GGA-PBE gives the Ag-Au-Cu-Sn compound AgAu$_3$Cu$_2$Sn$_2$ (space group Pm) (biaxially strained by -1.5% in the (001) plane) a volume of 18.6 Å^3/atom.

GGA-PBE predicts that B1 GdN (biaxially strained by -1% in the (110) plane) has a volume of 15.3 Å^3/atom. Measurements on unstrained GdN (Fm-3m) find a volume of 15.62 Å³/atom (diffraction).

r²SCAN predicts that LiMoO3 (space group P21/c) has a net spin moment of 0.00 Bohr magnetons per atom.

r2SCAN+U+rVV10 gives Fe$_2$CrBr$_6$ (iron chromium bromide) (space group Pnnm) a ρ$_{calc}$ of 4.74 g cm⁻³ and a formation energy with respect to competing phases of 56 meV atom⁻¹.

r²SCAN gives Cs$_2$RbAgTe$_2$ (cesium rubidium silver telluride) (space group Cmcm) a net spin moment of 0.00 Bohr magnetons per atom.

PET-OMat-S (machine-learned potential) predicts that GaAlSe$_3$ (gallium aluminum selenide) (space group Cc) has a volume of 26.2 Å^3/atom.

PET-OMAD-S (machine-learned potential) predicts that the Pt-Zn-Sn compound Pt$_6$ZnSn (space group Fm-3m) has a polycrystalline transverse sound velocity of 1.956 km/s and a θ$_D$ from the mean sound velocity of 264.3 K.

HSE predicts that NaAlS$_2$ (sodium aluminum sulfide) (space group R-3m) has a theoretical bandgap of 3.56 eV.

r2SCAN+rVV10 predicts that Cs4Sn3Br12 (space group R-3m) has a volume of 36.7 Å^3/atom.

PBE+SOC predicts that a two-dimensional (2D) nanosheet of ordered Cd$_{0.5}$Zn$_{0.5}$F$_2$ (+2.4% uniaxial strain along the shortest lattice vector) has an electron affinity (EA) of 4.66 eV.

GGA-PBEsol gives rock-salt KCl (space group Fm-3m) a bulk modulus of 19 GPa. Measurements on it find a bulk modulus of 17.5 GPa (rocksalt, 298 K, isothermal, from compiled compressibilities).

GGA-PBE gives KAlSeS (space group I2$_1$2$_1$2$_1$) a ρ$_{calc}$ of 2.64 g cm⁻³, a formation energy with respect to competing phases of 19 meV atom⁻¹ and a cohesive energy of 3.69 eV per atom.

strained cells' stresses (r2SCAN+rVV10) gives AgBI$_4$ (space group I-4) (temperature: 300, bands: hse06, carriers: holes, doping: 19) a longitudinal elastic modulus (AMSET input) of 25 GPa.

r2SCAN+U predicts that BaFe$_4$O$_7$ (barium iron oxide) (space group P312) has a largest atom-resolved magnetic moment of 3.99 μ_B, a μ_0M_s of 0.00 T and an energy of the lowest non-ferromagnetic order relative to the ferromagnetic state of -281 meV per magnetic atom.

LDA predicts that BeMoO4 (space group F-43m) has a volume of 19.0 Å^3/atom.

r2SCAN+D3(BJ)-ATM gives zinc-blende CdS (space group F-43m) (-0.75% biaxial strain in the (111) plane) a relative permittivity ε$_r$ (electronic contribution, averaged over directions) of 5.480 and a long-wavelength index of refraction (isotropic average) of 2.341. As measured, unstrained CdS (hawleyite, F-43m) has a refractive index of 2.5 (at 589 nm). As measured, unstrained CdS (zincblende, F-43m) has an electronic permittivity of 5.27.

r2SCAN+rVV10 predicts that Cs$_2$K$_8$U$_5$O$_{20}$ (cesium potassium uranium oxide) (space group I4/mmm) has a total (electronic + ionic) dielectric constant of 11.8.

HSE06+D3 gives CdAl$_2$PoTe$_3$ (space group P1) a volume of 31.3 Å^3/atom.

r2SCAN+rVV10 gives MgHgGeS$_4$ (space group I-4) a ρ$_{calc}$ of 4.41 g cm⁻³ and a formation energy with respect to competing phases of 49 meV atom⁻¹.

r2SCAN+D4, averaged at 300 K gives LuSeI (space group Pmmn) a mean hole effective mass m$_h$* of 0.60 m₀.

r2SCAN+rVV10 gives gamma-CsPbI$_3$ a formation energy from the elements of -1.17 eV per atom. In the lab, it shows a formation enthalpy of -538.9 kJ/mol (solution calorimetry in DMSO).

GGA-PBEsol predicts that the Ru-W-Mo compound RuWMo$_2$ (space group Fm-3m) has a minimum optical phonon frequency ω$_{min}$ at the Γ point (imaginary modes negative) of -58.84 1/cm.

PET-MAD predicts that a (001) slab of Y$_2$CoGe$_2$ (yttrium cobalt germanide) (space group C2/m) has a NH$_3$ dissociation TS energy from a machine-learning potential on structures it optimized of -0.30 eV, a non-dissociative NH$_3$ adsorption energy for structures optimised and evaluated with a machine-learning interatomic potential of -1.16 eV and a co-adsorption energy of neighbouring NH$_3$ fragments from a machine-learning interatomic potential at its own optimised geometries of -1.03 eV.

r²SCAN gives Sc$_3$IrC$_4$ (scandium iridium carbide) (space group C2/m) a ρ$_{calc}$ of 6.71 g cm⁻³, a formation energy with respect to competing phases of -23 meV atom⁻¹, a cohesive energy of 6.83 eV per atom and a N(E$_F$) of 0.17 per eV per atom.

r²SCAN predicts that Ba$_2$C$_2$O (space group C2/m) has a formation energy from the elements of -1.10 eV per atom.

r2SCAN+U gives LiVPO$_4$ (space group Cmcm) a net spin moment of 0.00 Bohr magnetons per atom.

HSE06+D3 predicts that chalcopyrite CuGaS2 (space group I-42d) has a volume of 18.2 Å^3/atom. Measurements on CuGaS2 (I-42d) find a volume of 18.75 Å³/atom (diffraction).

WC predicts that C54 TiSi$_2$ (space group Fddd) (pressure: 8 GPa) has a mean density of states in a window of roughly ±0.2 eV centred on E$_F$ of 0.354 states/eV per atom.

r²SCAN predicts that the Li-Zr-Pt-Zn compound LiZrPtZn (space group F-43m) has a net spin moment of 0.23 Bohr magnetons per atom.

r2SCAN+U predicts that ZnMnO$_2$ (zinc manganese oxide) (space group Pmn2$_1$) has a formation energy from the elements of -1.83 eV per atom.

PET-OMAD-S (machine-learned potential) gives ordered Mg$_{0.5}$Zn$_{0.5}$O (space group R-3m) (remark: without LO-TO splitting) an ω$_{max}$(Γ) of 535 1/cm.

r2SCAN+U fit to orders, Monte Carlo predicts that cubic perovskite TlMnCl$_3$ (space group Pm-3m) (transition: Néel) has a T_N (fit to magnetic configurations) of 105 K. In the lab, TlMnCl3 (phase not stated) shows a Néel temperature of 118 K (weakly ferromagnetic at 108 K).